{"formula": "Tb8P2Se7", "sg": "P-31m", "xc": "r2SCAN meta-GGA", "minimum plasma energy over polarizations [eV]": 2.24, "ratio of the second-largest to the largest principal plasma energy": 1, "solar absorptance of a flat surface [%]": 55, "T_vis (daylight, 200 nm thick film) [%]": 21, "plasmonic FOM (−Re ε/Im ε) at 555 nm": 0.00, "R at 555 nm [%]": 10}
{"formula": "CuNO3", "sg": "R-3c", "xc": "r2SCAN meta-GGA", "d_NN(N–O) [angstrom]": 1.27, "d_NN(Cu–O) [angstrom]": 2.16}
{"formula": "C5H5N2NaO4", "sg": "P-1", "observed": "volume = 10.53 Å³/atom (93 K, diffraction)", "xc": "r2SCAN+rVV10", "volume [Å³/atom]": 10.2}
{"formula": "AuZn2", "sg": "Pnma", "xc": "r2SCAN meta-GGA", "spectral extent of optical hyperbolicity [eV]": 0.00, "avg. Im ε_inter for λ from 800 to 2500 nm": 35}
{"formula": "Mn2TaMoO6", "sg": "R3", "xc": "r2SCAN+U", "volume [Å³/atom]": 11.9}
{"formula": "Co3Pt", "sg": "Pm-3m", "case": "j: 1.25, double counting: fixed, bands: r2scan, kelvin: 600", "xc": "r2SCAN+DMFT at 600 K with J = 1.25 eV and a fixed double counting, paramagnetic", "DMFT gap in the paramagnetic phase [eV]": 0.0, "largest long-lived local moment of the paramagnet along a single axis from dynamical mean-field theory [μB]": 1.21, "largest single-axis instantaneous local moment from dynamical mean-field theory [μB]": 1.80}
{"formula": "Al2GeSe", "sg": "I-42d", "xc": "r2SCAN with spin–orbit coupling", "ratio of electrical conductivity to relaxation time at 900 K without doping [×10¹⁸ per Ω m s]": 0.0012}
{"formula": "Be2(BO3)(OH)·H2O", "sg": "P1", "case": "hole transport", "xc": "r2SCAN with spin–orbit coupling", "remark": "The holes are so heavy that they may hop rather than move in bands, which the calculation assumes", "thermopower at room temperature for a doping level of 1e+18 cm⁻³ [uV/K]": 754, "thermopower at room temperature for a doping level of 1e+19 cm⁻³ [uV/K]": 556, "thermopower at room temperature for a doping level of 1e+20 cm⁻³ [uV/K]": 361, "thermopower at room temperature for a doping level of 1e+21 cm⁻³ [uV/K]": 188}
{"formula": "Ba4Pt3Cu", "sg": "Pmm2", "xc": "r2SCAN meta-GGA", "imaginary part of the interband dielectric function at 0.5 eV": 11, "imaginary part of the interband dielectric function at 0.75 eV": 8.7, "imaginary part of the interband dielectric function at 1 eV": 13, "imaginary part of the interband dielectric function at 1.25 eV": 15, "imaginary part of the interband dielectric function at 1.5 eV": 17, "imaginary part of the interband dielectric function at 2 eV": 11}
{"formula": "Sm2Pd2Pb", "sg": "P4/mbm", "xc": "r2SCAN meta-GGA", "shear modulus [GPa]": 30.4, "Young's modulus [GPa]": 81.7, "Poisson's ratio ν": 0.34, "mass density [g/cc]": 10.3, "incompressibility K [GPa]": 86.7, "universal elastic anisotropy (A_U)": 0.16}
{"formula": "P42/mnm MgH2(110) on P63/mmc MoTe2(0001), fit 2", "xc": "r2SCAN+rVV10", "work per unit area to separate the interface into two free surfaces [J m⁻²]": 0.271, "smallest cross-interface atomic separation [angstrom]": 2.97, "interface dipole Δ [eV]": 0.0176}
{"formula": "Zn2GeSiP4", "sg": "I-4", "xc": "r2SCAN meta-GGA", "wavenumber of the most intense infrared band [cm^-1]": 471, "intensity of the strongest infrared line [km/mol]": 822, "total integrated IR intensity [km/mol]": 2261, "highest polar LO phonon frequency [cm^-1]": 487}
{"formula": "K2Mg2Si2O7", "sg": "P-31m", "case": "at 4.5 GPa", "xc": "r2SCAN meta-GGA", "calculated bandgap energy [eV]": 6.35}
{"formula": "AlN", "case": "Al migration by the vacancy mechanism, wurtzite, charge -3", "xc": "RPA+ on r2SCAN's orbitals", "remark": "not checked against measurements", "E_mig for a single NN jump of 3.07 Å [eV]": 2.47}
{"formula": "CaIr4Sn2Sb9As", "sg": "P1", "xc": "r2SCAN+rVV10", "E_f [eV per atom]": -0.46}
{"formula": "Hf2TiPt9", "sg": "P-3m1", "xc": "HSE06 hybrid DFT", "volume [Å³/atom]": 15.7}
{"formula": "Ru2Si/silicon (111) contact, with Al segregated at the interface", "xc": "r2SCAN with HSE06 band edges", "remark": "this method failed its lab check", "n-type barrier height [eV]": 0.66, "p-type barrier height [eV]": 0.46}
{"formula": "Ba5Ta2O10", "sg": "Cmc21", "xc": "r2SCAN meta-GGA", "ΔE_hull [meV/atom]": 5, "cohesive energy [eV per atom]": 6.38, "mass density [g/cc]": 6.88, "formation energy E_f calculated with spin–orbit coupling (SOC) [eV per atom]": -3.171}
{"formula": "Ca3GaN3", "sg": "P63/m", "xc": "r2SCAN meta-GGA", "shear modulus [GPa]": 57.0, "Young's modulus [GPa]": 140, "Poisson's ratio ν": 0.23, "mass density [g/cc]": 3.44, "incompressibility K [GPa]": 87.5, "universal elastic anisotropy (A_U)": 0.01}
{"formula": "BaRh2(SeO3)4", "sg": "P2/c", "xc": "r2SCAN meta-GGA", "Ba 5p orbital occupancy per atom": 5.9, "centroid of the occupied Ba 5p PDOS (E_VBM = 0) [eV]": -11.50, "Rh 4d orbital occupancy per atom": 7.2, "centroid of the occupied Rh 4d PDOS (E_VBM = 0) [eV]": -2.02, "Se 4p orbital occupancy per atom": 2.1, "centroid of the occupied Se 4p PDOS (E_VBM = 0) [eV]": -5.86}
{"formula": "CrMn4Co3", "sg": "P4/mmm", "xc": "r2SCAN meta-GGA", "volume [Å³/atom]": 12.0}
{"formula": "iridium oxide (101) on a titanium (10-11) substrate", "xc": "r2SCAN+rVV10", "work per unit area to separate the interface into two free surfaces [J m⁻²]": 7.44, "smallest cross-interface atomic separation [angstrom]": 1.84, "work function difference (IrO2 minus Ti) [eV]": 1.36}
{"formula": "PdGeSeS2", "sg": "C2/m", "case": "germanium vacancy", "xc": "r2SCAN+rVV10 with HSE06 band edges", "E(2+/+) - E_VBM [eV]": 0.67, "E_CBM - E(2+/+) [eV]": 1.37, "E(+/0) - E_VBM [eV]": 0.70, "E_CBM - E(+/0) [eV]": 1.34}
{"formula": "Zr3Co2PtAl3", "sg": "P-62m", "case": "(10-10) facet, t_film = 18.0 Å", "xc": "r2SCAN-L", "work function [eV]": 3.74}
{"formula": "Co2Zn2Ni3", "sg": "R3m", "xc": "SevenNet-l3i5 (machine-learned potential)", "G_Hill [GPa]": 45.93, "VRH Young's modulus [GPa]": 125.0, "elastic tensor component C11 [GPa]": 259.2, "elastic tensor component C12 [GPa]": 139.6, "elastic tensor component C13 [GPa]": 82.35, "elastic tensor component C33 [GPa]": 230.3}
{"formula": "AgIn3Sn2Se8", "sg": "R3m", "xc": "r2SCAN+rVV10", "d_NN(Ag–Se) [angstrom]": 2.62, "d_NN(Sn–Se) [angstrom]": 2.71, "d_NN(In–Se) [angstrom]": 2.73}
{"formula": "Tl4HoEr3S8", "sg": "R-3m", "xc": "r2SCAN+rVV10", "in-plane electron effective mass m*_ab [m₀]": 1.1, "electron effective mass along the c axis [m₀]": 0.68}
{"formula": "ScAgTiSeS3", "sg": "C2/m", "xc": "B1WC", "remark": "doubtful: it includes the strain energy of another functional's geometry", "enthalpy of mixing ΔH_mix from the Imma end members ScAgTiS4 and ScAgTiSe4 [meV/atom]": 9.445}
{"formula": "PuSe2Br2", "sg": "P-1", "xc": "r2SCAN+rVV10", "hole effective density of states (Nv) at room temperature [per cm³]": 1.3e+21, "energy separation to the next valence band of the same spin [eV]": 0.12}
{"formula": "Ba2InSbAs", "sg": "P21/m", "xc": "r2SCAN+rVV10", "absorption cross section per particle volume (C_abs/V) for a small sphere immersed in water, 400 to 700 nm [μm²/μm³]": 11, "absorption cross section per particle volume (C_abs/V) for a small sphere immersed in water, 700 to 1350 nm [μm²/μm³]": 3.8}
{"formula": "CsCl-type RuAl", "case": "(110) biaxial strain, ε = -0.5%", "xc": "DFT (PBEsol)", "λ": 0.355, "mean free path l_e of conduction electrons at room temperature [nm]": 9.153}
{"formula": "ZnTiF6", "sg": "R-3", "case": "hole transport", "xc": "HSE06 with spin–orbit coupling", "thermopower at 900 K for a doping level of 1e+18 cm⁻³ [uV/K]": 879, "thermopower at 900 K for a doping level of 1e+19 cm⁻³ [uV/K]": 681, "thermopower at 900 K for a doping level of 1e+20 cm⁻³ [uV/K]": 482, "thermopower at 900 K for a doping level of 1e+21 cm⁻³ [uV/K]": 284}